## NiPt3Te4 in Fmmm
r²SCAN results
volume per atom: 25.8 Å³ per atom

## B20 ruthenium monosilicide
AMSET without the carriers' screening of phonons (r2SCAN's bands fitted to HSE06's, with spin-orbit coupling) results
POP share of the total hole scattering rate at 600 K (pure crystal): 94 %
p-type power factor anisotropy at 600 K (AMSET, best-axis peak over worst-axis value at the same doping): 1.0
(S²σ)_max for hole doping along the highest-PF axis (AMSET, T = 600 K): 129.7 μW/(cm K²)
AMSET electrical conductivity at 600 K for a hole concentration of 10¹⁹ cm⁻³: 62 S/cm
AMSET carrier mobility at a p-type doping level of 10¹⁹ cm⁻³ and T = 600 K: 37 cm²/Vs

## YMnGaO5 in Pbam, at 600 K
r2SCAN+U results
κph: 5.5 W/m-K
isotopically pure κph: 5.5 W/m-K
κ_lat (grain size 100 nm): 4.1 W/m-K
lattice thermal diffusivity (D_lat): 1.6 mm²/s
CV: 3.48 MJ/(m³ K)
heat-capacity-weighted anharmonic linewidth-to-frequency ratio in percent: 3.1

## Cr2Co9Ni in P4/mmm
r2SCAN + spin-orbit coupling results
orbital moment of Ni for c-axis magnetisation: 0.041 μ_B
orbital moment per Ni atom (M ∥ a): 0.042 μ_B

## Y6AuZn2 in Immm
r²SCAN results
free-carrier plasma energy without interband screening: 1.61 eV
minimum unscreened plasma energy over polarizations: 1.49 eV
lowest volume plasmon energy Ep: 12.33 eV
quasi-static Q_LSPR (−ε1/ε2) at 633 nm: 0.38
solar energy absorption of an opaque layer: 41 %
T_vis of a 10 nm film: 31 %

## Al2B3N5 in I-4m2, at 10 GPa
HSE results
computed lowest direct band-gap energy E_dir: 4.670 eV

## SnSiS3 in P21/c
r2SCAN+rVV10 and r2SCAN results
dimensionless Fröhlich coupling strength for electrons: 2.25
stabilisation energy of the electron polaron: 57 meV
electron polaron effective mass: 1.4 mₑ
Fröhlich coupling constant α for holes: 2.81
hole-polaron binding energy Eb: 73 meV
mean energy of the longitudinal polar phonons: 25 meV

## CaMg2P2 in P-3m1, positive charge carriers (holes)
r2SCAN + spin-orbit coupling results
maximum PF/τ at 300 K: 8.5 ×10¹⁰ W/(m K² s)
maximum PF/τ at 600 K: 28 ×10¹⁰ W/(m K² s)
maximum PF/τ at 900 K: 52 ×10¹⁰ W/(m K² s)

## LiAgGa2S4 in I-42m, +2.4% biaxial strain in the (001) plane, other dimensions held
HSE results
lowest q = 0 optical phonon frequency ν_opt (minus sign if imaginary): 62.47 1/cm

## K2LiAgCl4 in Imma
r2SCAN+rVV10 results
formation energy per atom: -1.79 eV atom⁻¹

## Zn2TaN3 in Cmc21, zinc vacancy
r2SCAN with HSE06 band edges results
(-1/-2) charge transition level above the VBM: 1.09 eV
(-1/-2) charge transition level below the CBM: 2.40 eV

## glassy GeSbTe (atomic ratio Ge:Sb:Te = 32:11:57)
r2SCAN+rVV10 results
remark: a learned potential made the glass
density ρ: 5.631 g/cm^3
tensile modulus: 26.470 GPa
mean coordination number (MCN): 2.844
average bond distance: 2.772 Å
energy of formation: 0.040 eV atom⁻¹

## CuMn5S8 in F-43m
r²SCAN results
imaginary dielectric function ε2 (interband only) at 3 eV: 9.4
imaginary dielectric function ε2 (interband only) at 5 eV: 5.3

## ZrNi2Si2 in I4/mmm
r²SCAN results
superconducting critical temperature Tc at μ* = 0.10: 0.00 K
superconducting critical temperature Tc at μ* = 0.16: 0.00 K

## Sc3Ru2Pt in Cmmm
HSE results
computed band gap Eg: 0.00 eV

## Rb4CdBr6(01-12) in R-3c, terminated by half a plane of Rb, with Br beneath
r2SCAN+rVV10 results
E_surf: 0.30 J m⁻²

## Y2Pd4Pt2B in I4/mmm
r²SCAN results
imaginary dielectric function ε2 (interband only) at 0.5 eV: 58
imaginary dielectric function ε2 (interband only) at 0.75 eV: 39
imaginary dielectric function ε2 (interband only) at 1 eV: 27
imaginary dielectric function ε2 (interband only) at 1.25 eV: 23
imaginary dielectric function ε2 (interband only) at 1.5 eV: 21
imaginary dielectric function ε2 (interband only) at 2 eV: 21

## potassium lead tribromide in R3c
r2SCAN+rVV10 results
formation energy per atom: -1.40 eV atom⁻¹

## CrTeSe4 in C2/m
r2SCAN+rVV10 results
C46: -11.9 GPa

## Ca3TaN3 in Cmcm, at 300 K
r²SCAN results
a-axis κph within one 100 nm crystallite: 3.4 W/m-K
intragranular κ_lat along the b axis (grain size 100 nm): 3.6 W/m-K
phonon thermal conductivity in the c direction inside one 100 nm grain: 4.2 W/m-K

## Ga3B2P2Sb3 in I-4m2
rMS-RPBEl results
remark: doubtful: it includes the strain energy of another functional's geometry
formation energy per atom: 0.15 eV atom⁻¹

## nickel tungstate in P2/c, +1% biaxial strain in the (010) plane
r²SCAN results
maximum local spin moment: 1.670 μ_B
50th-percentile optical transition energy: 5.748 eV
E_strained − E_unstrained: 1.726 meV/atom
⟨σ∥⟩ (tension positive): 2.862 GPa
expt.: NiWO4 (P2/c): ordered moment 2.25 μB (for Ni, by neutron diffraction, on a single crystal)

## C8H26O4Pt2 in P-1
r2SCAN + spin-orbit coupling results
valence-band spin-splitting energy: 0.00 meV
valence-band spin-splitting coefficient α: 0.00 eV Å
conduction-band spin splitting: 0.00 meV
CB spin-splitting coefficient α: 0.00 eV Å

## calcium molybdate in I41/amd
r²SCAN results
cV(298 K): 0.567 J/(g K)

## P4/mbm V3B2(110) on P-3m1 CaMg2N2(0001)
r2SCAN+rVV10 with HSE06 band edges results
remark: this method failed a lab check: a barrier's change between two metals on one substrate
Schottky barrier Φn: 1.41 eV
Schottky barrier Φp: 1.89 eV

## CeRu2Ge2 in I4/mmm, 99Ru Mössbauer effect
r²SCAN results
chemical isomer shift of Ru relative to ruthenium metal: -0.44 mm/s
quadrupole coupling eQV_zz at the Ru site: 0.25 mm/s
main component Vzz of the EFG tensor at Ru: 3.24 ×10²¹ V/m²
EFG asymmetry parameter η at the Ru site: 0.00

## tetragonal CoPt(001) covered by cubic LuMg(100), coincidence cell 3
r2SCAN+rVV10 results
ideal work of separation (W_sep): 4.84 J m⁻²
minimum atom–atom distance between film and substrate: 2.75 Å
contact potential difference (CPD): -2.01 eV

## osmium tetroxide in I-42m, at 4 GPa
HSE06+D3 results
volume per atom: 14.0 Å³ per atom
expt.: OsO4 (C2) at ambient pressure: volume 16.43 Å³/atom (diffraction)

## Co(0001)/monolayer ZrSe3 contact
r2SCAN+rVV10 with HSE06 band edges results
remark: the sheet didn't stay whole; this method failed a lab check: a barrier's change between two contacts, against spectra
Schottky barrier Φn: 0.253 eV
Schottky barrier Φp: 0.971 eV

## Rb2SrMnI6 in R-3
HSE results
computed band gap Eg: 4.35 eV

## C18H16CdN14O2(2-10) in P-1, H-terminated, with H3N beneath, from the bulk band edges
HSE results
E_vac − E_CBM: 2.39 eV

## Lu3ScO6 in R-3
r²SCAN results
ion-clamped dielectric constant (r²SCAN): 3.94